D022 NbAl3 in I4/mmm was studied in DFT-r2SCAN, where its elastic constant (C11) equals 265 GPa, its elastic constant (C12) equals 101 GPa, its elastic constant (C13) equals 51.2 GPa, its elastic constant (C33) equals 292 GPa, its elastic constant (C44) equals 115 GPa and its elastic constant (C66) equals 148 GPa.
Within DFT-r2SCAN, RuRb2Te3O12 in R-3m, No. 166 is found to have a sizes of spin moments (with spin-orbit coupling, Ru) of 1.14 μB.
Within r2SCAN+rVV10 with HSE06 band edges, P63/mmc WSe2(0001) on Fdd2 PtF4(110) is found to have a valence offset (film less substrate) of 1.33 eV and a conduction offset (film less substrate) of -0.561 eV.
InCdAgS3 in Cm, No. 8 was studied in r2SCAN+rVV10, where its rms displacement along one axis at 0 K (Ag) equals 0.059 Å, its rms displacement along one axis at 0 K (Cd) equals 0.049 Å, its rms displacement along one axis at 0 K (In) equals 0.044 Å and its rms displacement along one axis at 0 K (S) equals 0.055 Å.
Within DFT-r2SCAN, CeAuSn in P63mc is found to have a net magnetic moment of 0.00 μB per atom.
Within DFT-HSE06, LiSb3O4F2 in Amm2 (remark: doubtful: two programs disagree under PBEsol) is found to have a volume of 16.1 Å³ per atom.
Zn26.6Sn8.3In4.8Ga3.9O56.3 glass was studied in r2SCAN+rVV10 (remark: a learned potential made the glass), where its density equals 5.979 g/cm³, its Young's modulus equals 106.982 GPa, its mean coordination of the cations equals 4.744, its mean bond length equals 2.023 Å and its formation energy equals -1.674 eV/atom.
magnesium manganese(III) oxide in Cc, No. 9 was studied in r2SCAN+U, where its volume equals 10.7 Å³ per atom. Experimentally, MgMn2O4 (I41/amd) has a volume of 10.88 Å³/atom (diffraction).
Al4IrRh3 in Pmmm, No. 47 was studied in DFT-r2SCAN, where its shear modulus equals 115 GPa, its Young's modulus equals 294 GPa, its Poisson ratio equals 0.28, its density equals 9.53 g/cm³, its hydrostatic bulk modulus equals 224 GPa and its universal anisotropy index equals 0.07.
Nb on the Ti site (Nb_Ti) in PZT 20/80 in Cmm2, No. 35 (site multiplicity 4, Wyckoff letter e, coordinates 0 0.1 0.45) was studied in DFT-HSE06 (remark: further charges may be stable), where its transition level above valence band (+1/0) equals 3.10 eV and its transition level below conduction band (+1/0) equals 0.11 eV.
Within DFT-r2SCAN, SnNbO4 in Cm is found to have a bulk over shear modulus of 2.59, a longitudinal sound speed of 6.43 km/s, a transverse sound speed of 3.25 km/s, a mean sound speed of 3.64 km/s, a Debye temperature of 458 K and a minimum lattice thermal conductivity of 1.3 W/(m K).
ScLa3O6 in R-3, No. 148 was studied in Boltzmann equation in r2SCAN, where its share of the lattice thermal conductivity that is tunnelling between modes at 300 K by the Boltzmann equation in r2SCAN equals 7.85 %, its ratio of the lattice thermal conductivity in r2SCAN at 300 K in the best direction to that in the worst equals 1.14, its lattice thermal conductivity in r2SCAN at 300 K in the worst direction equals 4.91 W/(m K), its mean width of the phonons, as a share of their frequency, in r2SCAN at 300 K equals 2.7 % and its mean lattice thermal conductivity at 300 K by the Boltzmann equation in r2SCAN equals 5.35 W/(m K).
PdF2 in Pa-3 was studied in DFT-r2SCAN, where its mean field temperature equals 165 K, its Curie Weiss temperature equals -495 K and its magnon bandwidth equals 85 meV.
Ag2HgSiTe4 in I-42m was studied in r2SCAN+rVV10, where its field gradient Vzz (Ag) equals -2.52 ×10²¹ V/m², its field gradient's asymmetry (Ag) equals 0.00, its field gradient's asymmetry (Si) equals 0.00, its field gradient Vzz (Te) equals 39.7 ×10²¹ V/m² and its field gradient's asymmetry (Te) equals 0.74.
Within DFT-r2SCAN, CsCl-type cobalt monosilicide in Pm-3m, No. 221 is found to have a log moment slope with log volume of 1.15 and a hydrostatic bulk modulus of 222 GPa. In experiments on CoSi (P213), the bulk modulus is 207 GPa.
The (21-30) facet of Re4Zr9P in P63/mmc, No. 194 was studied in DFT-r2SCAN, where its work function equals 3.22 eV.
Within r2SCAN+rVV10, BaGdCuSe3 in Cmcm (at 300 K) is found to have a frequency below which heat is carried in 100 nm grains (50%) of 47 cm-1 and a frequency below which heat is carried in 100 nm grains (90%) of 114 cm-1.
Within DFT-r2SCAN, Tm2Zn17 in P63/mmc is found to have a resistivity times mean free path along worst axis of 21.0 ×10⁻¹⁶ Ω m².
a MoxW1−xSe2 (x = 0.75)/PtSSe van der Waals heterostructure was studied in r2SCAN+rVV10 with HSE06 band edges, where its electron barrier from the lower sheet into the upper equals 0.116 eV.
Within DFT-r2SCAN, BaCuMnS3 in Cmcm (remark: has imaginary modes; without LO-TO splitting) is found to have a highest zone-center phonon frequency of 307 cm⁻¹.
NbTaHf in I4mm, No. 107 was studied in PET-OMat-S (machine-learned potential), where its shear modulus (Hill average) equals 34.00 GPa, its Young's modulus (Hill average) equals 93.94 GPa, its elastic constant C11 equals 198.3 GPa, its elastic constant C12 equals 87.28 GPa, its elastic constant C13 equals 104.5 GPa and its elastic constant C33 equals 201.1 GPa.
Within DFT-r2SCAN, ZrNi2Si in P63/mmc, No. 194 is found to have a Curie temperature of 20 K, a mean field temperature of 25 K, a Curie Weiss temperature of 25 K and a magnon bandwidth of 145 meV.
SnGa5Sr3Ba2 in P-6m2, No. 187 was studied in DFT-r2SCAN, where its mean interband ε2 from 800 to 2500 nm equals 25.
Fm-3m TiC(100) on P6222 NbSi2(10-10) was studied in r2SCAN+rVV10, where its work of separation equals 2.48 J/m², its shortest distance across equals 1.83 Å and its contact potential equals 0.13 eV.